Simulation summary

Within r2SCAN meta-GGA, the (010) surface of NbWMo4 (space group Cmm2) (8.9 Å film) is found to have a mean distance to the nearest neighbour of 2.681 Å, a distance between the film's outermost nuclei of 6.883 Å and a shortest distance between two atoms of 2.643 Å.
C15H14N2O (space group P-1) was studied in r2SCAN+rVV10, where its energy above hull equals 150 meV/atom, its cohesive energy equals 5.13 eV/atom and its density equals 1.39 g/cm³.
Ti2Ba2GeO8 (space group Cmm2) was studied in TASK, where its computed excess of the least direct gap over the band gap in TASK equals 0.00 eV.
Within r2SCAN meta-GGA, crystalline NbRu in contact with Al2O3 (remark: a learned potential made the glass; this method failed its lab check) is found to have an effective work function of 4.424 eV.
BeMgSi2N4 (space group I-4) was studied in r2SCAN meta-GGA, where its electronic permittivity by r2SCAN equals 4.26.
Within r2SCAN meta-GGA, AuAg2Pd6 (space group Fmmm) is found to have a field gradient Vzz (Ag) of -0.75 ×10²¹ V/m² and a field gradient's asymmetry (Ag) of 0.24.
shannonite (dilead oxycarbonate) was studied in r2SCAN shifted to the HSE06 gap + spin-orbit coupling, where its refractive index at long wavelengths equals 2.06, its electronic permittivity equals 4.25, its refractive index at 589 nm equals 2.13, its birefringence at long wavelengths equals 0.135, its birefringence at 589 nm equals 0.155 and its Abbe number equals 21.
Within r2SCAN+rVV10, a film of fcc Al(111) on triclinic Nb2Se9(010), lattice match 2 (remark: this method failed a lab check: work of separation) is found to have a work of separation of 0.987 J/m².
Within r2SCAN+rVV10 with HSE06 band edges, a carbon-for-oxygen substitution in Bi6TeO12 (space group R-3) (at (0.04, 0.17, 0.88), Wyckoff 18f, defect E_form minimized over allowed chemical potentials) (remark: further charges may be stable) is found to have a formation energy with Fermi level at valence band top (charge +2) of 2.71 eV, a formation energy with Fermi level at valence band top (charge +1) of 4.68 eV, a formation energy with Fermi level at valence band top (charge 0) of 6.78 eV, a formation energy with Fermi level at valence band top (charge -1) of 9.09 eV and a formation energy with Fermi level at valence band top (charge -2) of 10.69 eV.
GeSi3O8 (space group P3221) was studied in r2SCAN meta-GGA, where its highest polar longitudinal frequency equals 1202 cm-1.
Within r2SCAN meta-GGA, recoil-free γ-ray resonance absorption by osmium-189 in OsTl3F8 (space group P63mc) is found to have an isomer shift against a source of ¹⁸⁹Ir (Os) of 0.29 mm/s.
Within r2SCAN meta-GGA, Ba2Sr8Mg (space group C2/m) is found to have an elastic constant (C44) of 7.0 GPa, an elastic constant (C55) of 4.5 GPa, an elastic constant (C66) of 7.4 GPa, an elastic constant (C15) of -1.6 GPa, an elastic constant (C25) of 3.5 GPa and an elastic constant (C35) of -0.3 GPa.
Within r2SCAN shifted to the HSE06 gap, PdK2Cl4F2 (space group I4/mmm) is found to have a computed onset above band gap of 0.87 eV, an onset of direct absorption at 10 per μm of 3.52 eV, a direct absorption at 589 nm of 0.00 per μm and an efficiency of an ideal solar cell 0.5 μm thick by direct absorption of 2.3 %.
Within PBEsol + spin-orbit coupling, ζ-Fe2N-type tungsten semicarbide is found to have an electron phonon coupling lambda of 0.72, a three lowest branches share of lambda of 14 %, a superconducting temperature of 5.6 K, a superconducting temperature anisotropic of 5.7 K, a superconducting temperature by McMillan's formula of 6.2 K and a superconducting temperature by Allen and Dynes formula of 6.4 K. Experimentally, W2C (hexagonal) has a superconducting temperature of 2.74 K.
Within HSE06 + spin-orbit coupling, electron transport in Ca5Te4S (space group Immm) is found to have a Seebeck coefficient at 900 K (doping 1e+18 per cm³) of -623 μV/K, a Seebeck coefficient at 900 K (doping 1e+19 per cm³) of -426 μV/K, a Seebeck coefficient at 900 K (doping 1e+20 per cm³) of -233 μV/K and a Seebeck coefficient at 900 K (doping 1e+21 per cm³) of -83 μV/K.
Within r2SCAN with HSE06 band edges, Mg vacancy in wolframite-type MgMoO4 (space group P2/c) (remark: further charges may be stable) is found to have a unpaired electrons (charge +4) of 0.00, a unpaired electrons (charge +3) of 1, a unpaired electrons (charge +2) of 2 and a unpaired electrons (charge -2) of 0.00.
FeCuSb2Te2 (space group Pmc21) was studied in SOGGA (remark: not the ground state), where its net magnetic moment equals 0.42 μB/atom.
The indium vacancy complexed with interstitial hydrogen in IGZO (InGaZnO4) (space group P2/m) (alloy in an ordered configuration) was studied in HSE06 hybrid DFT (remark: the host may rearrange around v_In–H_i(+1)), where its transition level above valence band (+1/-1) equals 1.09 eV and its transition level below conduction band (+1/-1) equals 1.89 eV.
Within r2SCAN meta-GGA, SnGaZr6 (space group Pm-3) is found to have a site moments (Zr) of 0.11 μB.
Within r2SCAN+rVV10, SnMn3 (space group Fm-3m) (remark: not the ground state) is found to have a density of states within about 0.2 eV of the Fermi level of 0.777 states/eV per atom, a mean Fermi velocity of 3.871 10⁵ m/s, a spin polarisation near the Fermi level of -53.97 %, a largest spin moment on one atom of 3.920 μB and an energy relative to the P63/mmc structure of 109.1 meV/atom. Measurements on SnMn3 (P63/mmc) find an ordered moment of 3 μB (for Mn, by neutron diffraction).
GaCuI4 (space group I-4) was studied in r2SCAN+rVV10 and r2SCAN, where its largest shear thickness coupling k2 equals 0.3 %, its largest clamped film e31f equals 0.07 C/m² and its largest harvesting figure equals 0.08 GPa.
RuTiYO6 (space group P21/m) was studied in r2SCAN meta-GGA, where its lowest optical vibration at Γ equals 65 cm⁻¹.
AlCu5Y6 (space group Cmmm) was studied in r2SCAN meta-GGA, where its mean Bader basin volume (Y) equals 16.9 Å³, its mean Bader basin volume (Cu) equals 25.3 Å³ and its mean Bader basin volume (Al) equals 27.8 Å³.
Pu3InCs2O12 (space group R-3m) was studied in r2SCAN meta-GGA, where its volume equals 18.2 Å³/atom.
Within r2SCAN with HSE06 band edges, a sulfur-for-selenium substitution in RuPSe (space group P21/c) (growth conditions giving the lowest defect formation energy) is found to have a formation energy with Fermi level at valence band top (charge 0) of 0.26 eV and a formation energy with Fermi level at valence band top (charge -3) of 3.46 eV.
Within r2SCAN meta-GGA, NiY3Ge3 (space group C2/m) is found to have a permittivity at 633 nm (ε1) of 5.0 and a permittivity at 633 nm (ε2) of 14.
Within r2SCAN meta-GGA, the (10-10) surface of Zr7Co3 (space group P63mc) (remark: on (10−10), with the saddle 0.27 eV below the gas) is found to have a barrier to splitting gaseous H2 in r2SCAN of 0 eV.
Within r2SCAN meta-GGA, Ir2Mn (space group Cm) is found to have a bulk modulus of 252 GPa.
Within r2SCAN meta-GGA, silicon hexaboride (SiB6) (space group R-3m) is found to have a net magnetic moment of 0.08 μB/atom.
Within r2SCAN meta-GGA, tapiolite iron(II) tantalate is found to have a density of 8.185 g/cm³, a mean distance to the nearest neighbour of 1.994 Å, a lattice constant a of 4.774 Å, a lattice constant c of 9.148 Å and a mean distance from the Fe site to its 6 nearest neighbours of 2.125 Å. When it is measured, the density is 7.9 g/cm³ (tapiolite) and a = 4.745, c = 9.21 Å (tapiolite, single crystal, natural mineral).
rock-salt yttrium monosulfide (space group Fm-3m) was studied in r2SCAN meta-GGA, where its formation energy equals -2.26 eV/atom.
Within r2SCAN+U, CuMn3O4 (space group C2/m) is found to have a bulk modulus of 115 GPa.